Calculated properties

Crystal & Symmetry & Case & Theory & Remark & Result & experimental value \\
\hline
Y6IrI10 & P-1 & (001) surface, ending in I over I and I, from the bulk band edges & HSE06 & - & surface EA 3.7 eV & - \\
CH$_{4}$BaN$_{6}$O$_{4}$ & P$\bar{1}$ & - & r²SCAN+rVV10 & - & electron effective mass for density of states calculations 10 m₀; effective density of states in the conduction band at 300 K 8.1e+20 cm⁻³; energy separation to the next conduction band 0.03 eV; effective mass of a hole (m*$_{h}$) 16 m₀; hole density-of-states effective mass 16 m₀; VB effective density of states at 300 K 1.6e+21 cm⁻³ & - \\
ScZr4Se8 & R-3m & - & r²SCAN & - & ρλ product along the least favorable axis 55.6 ×10⁻¹⁶ Ω m² & - \\
Mn2RuSi & F-43m & - & r²SCAN & - & ε$_{2}$ at 3 eV excluding the intraband (Drude) term 17; ε$_{2}$ at 5 eV excluding the intraband (Drude) term 11 & - \\
bixbyite indium sesquioxide & - & using the r²SCAN-relaxed structure & HSE06, changed by as much as spin-orbit coupling changes the semilocal one & - & calculated band gap 2.6 eV & band gap = 2.93 eV (bixbyite) \\
Mg(OH)F (magnesium hydroxyfluoride) & Pnma & - & r²SCAN & - & EFG tensor eigenvalue V$_{zz}$ for Mg 0.52 ×10²¹ V/m²; asymmetry parameter η of the Mg EFG tensor 0.88; magnitude of e²qQ/h at the Mg site 2.52 MHz; Mg NQR frequency ν$_{NQR}$ (highest line) 0.681 MHz; EFG tensor eigenvalue V$_{zz}$ for O 12.4 ×10²¹ V/m²; asymmetry parameter η of the O EFG tensor 0.05 & - \\
Pd$_{4}$Si & - & (101)-cut slab, about 9 Å thick, with silver in place of the outermost palladium & HSE06 & - & vacuum work function 4.3 eV & - \\
Li$_{4}$AuTl$_{3}$ & P4/mmm & - & r²SCAN & - & spectral width of the indefinite-permittivity range 0.00 eV; average interband dielectric loss factor ε″ over the 800–2500 nm band 37 & - \\
C$_{18}$H$_{16}$N$_{2}$S$_{4}$ & P$\bar{1}$ & - & r²SCAN+D3(BJ) & - & ΔH$_{f}$ 0.0 eV per atom & - \\
rutile SnO2 & P42/mnm & Al on Sn's site & HSE06 & - & double donor level (2+/+) above E$_{v}$ 0.23 eV; double donor level (2+/+) below E$_{c}$ 2.61 eV; donor level (+/0) above E$_{v}$ 0.57 eV; donor level (+/0) below E$_{c}$ 2.27 eV; acceptor level (0/−) above E$_{v}$ 0.71 eV; acceptor level (0/−) below E$_{c}$ 2.13 eV & - \\
Sc4Pt2CuZn & R-3m & - & r²SCAN & - & average QTAIM charge of Sc 1.60 e; average QTAIM charge of Pt -2.32 e; average QTAIM charge of Cu -0.99 e; average QTAIM charge of Zn -0.77 e & - \\
Hf$_{2}$AsPS$_{2}$ & Imm2 & - & r²SCAN & - & stiffness matrix element C$_{44}$ 69.7 GPa; stiffness matrix element C$_{55}$ 60.3 GPa; stiffness matrix element C$_{66}$ 91.9 GPa & - \\
NaGe$_{2}$VO$_{6}$ & C2/c & - & r²SCAN & - & calculated band gap 1.1 eV & - \\
RhSb2 & P21/c & +1.2% uniaxial strain along [100] & N12 & - & average volume per atom 21 Å³ per atom & unstrained RhSb2 (P21/c): volume = 21.58 Å³/atom (diffraction) \\
(100) NiV$_{2}$S$_{4}$ surface & C2/m & outermost layer half a layer of Ni, subsurface S & r²SCAN & - & E$_{surf}$ 0.7 J/m2 & - \\
Ti$_{2}$Nb$_{6}$Ru & C2/m & - & r²SCAN & - & DOS at the Fermi level 1.12 per eV per atom & - \\
Hf$_{2}$PdAl$_{3}$ & P6$_{3}$/mmc & - & r²SCAN & - & site-projected magnetic moment of Hf 0.37 μB; site-projected magnetic moment of Pd 0.05 μB & - \\
Sr2ZnIrO6(213) slab & I4/m & - & r²SCAN & - & E$_{surf}$ 1.2 J/m2 & - \\
Ce$_{2}$Te$_{7}$O$_{17}$Br$_{2}$ & P2/c & - & r²SCAN & - & E$_{hull}$ 0.0 meV/atom; energy of cohesion 4.27 eV per atom; calculated density 5.25 g/cm3; SOC-corrected formation energy -1.583 eV per atom & - \\
Ba$_{2}$ZnSb$_{2}$ & Ibam & n-type carriers & r²SCAN + spin-orbit coupling & The undoped crystal's own electrons and holes change the coefficient by 10 μV/K or more up to 10¹⁹ per cm³ at 600 K and up to 10²⁰ at 900 K, and the second set's often at heavier doping and lower temperature too. Those values, of which some even have their sign reversed, hang on the gap, and on giving electrons and holes the same relaxation time. r2SCAN usually makes a gap too narrow. HSE06 gives these bands a gap of 0.58 eV & S at carrier concentration 1e+18 cm⁻³ and T = 300 K -521 μV/K; S at carrier concentration 1e+19 cm⁻³ and T = 300 K -327 μV/K; S at carrier concentration 1e+20 cm⁻³ and T = 300 K -154 μV/K; S at carrier concentration 1e+21 cm⁻³ and T = 300 K -45 μV/K & - \\
Ge2SiSe6 & C2/c & - & r²SCAN+rVV10 & - & stiffness matrix element C$_{11}$ 45.0 GPa; stiffness matrix element C$_{12}$ 23.1 GPa; stiffness matrix element C$_{13}$ 14.1 GPa; stiffness matrix element C$_{22}$ 29.6 GPa; stiffness matrix element C$_{23}$ 14.5 GPa; stiffness matrix element C$_{33}$ 36.3 GPa & - \\
Cd4Zn2STe5 & P3m1 & - & r²SCAN+D3(BJ)-ATM & - & ΔH$_{f}$ -0.5 eV per atom & - \\
Ag$_{3}$Bi$_{4}$S$_{8}$ & C2/m & - & r²SCAN & - & R(450 nm) 45 %; R(550 nm) 43 %; R(633 nm) 42 %; R(650 nm) 42 % & - \\
WMn$_{3}$Pd$_{12}$ & P4/mmm & - & r²SCAN & - & magnetization 0.70 T; DOS spin polarization at E$_{F}$ -25 % & - \\
Gd$_{3}$WO$_{6}$Cl$_{3}$ & P6$_{3}$/m & - & r²SCAN & - & O 2p electron count per atom (filled states) 4.8; O 2p-band center vs. VBM (occupied states) -2.44 eV; Cl 3p electron count per atom (filled states) 5.4; Cl 3p-band center vs. VBM (occupied states) -1.79 eV & - \\
monolayer GaTe on Nb2CS2 & - & - & r²SCAN+rVV10 with HSE06 band edges & this method failed a lab check: a barrier's change between two contacts, against spectra & n-type barrier height 1.78 eV; p-type barrier height 0.346 eV & - \\
SrB$_{2}$Se$_{4}$ & Cccm & cell parameters taken from SrB$_{2}$S$_{4}$ & HSE06 & - & calculated direct gap E$_{g}$,dir 2.296 eV & - \\
Ba$_{2}$SrO$_{3}$ & Immm & - & GGA-PBEsol & - & static relative permittivity 54 & - \\
MgZn$_{4}$In & F$\bar{4}$3m & - & r²SCAN & - & bulk modulus K 69 GPa & - \\
SrSmCuTe$_{3}$ & Cmcm & - & r²SCAN+rVV10 & - & average QTAIM charge of Sr 1.50 e; average QTAIM charge of Sm 1.74 e; average QTAIM charge of Cu 0.14 e; average QTAIM charge of Te -1.13 e & - \\
Nb$_{2}$VIr & Ama2 & - & r²SCAN & - & stiffness matrix element C$_{11}$ 447 GPa; stiffness matrix element C$_{12}$ 130 GPa; stiffness matrix element C$_{13}$ 133 GPa; stiffness matrix element C$_{22}$ 377 GPa; stiffness matrix element C$_{23}$ 202 GPa; stiffness matrix element C$_{33}$ 379 GPa & - \\
amorphous BO$_{0.91}$N$_{0.39}$/InGaAs$_{2}$ heterojunction & - & - & r²SCAN & a learned potential made the glass; this method failed its lab check & volumetric mass density of the gate dielectric 1.680 g/cm3; insulator ε$_{∞}$ 2.305 & - \\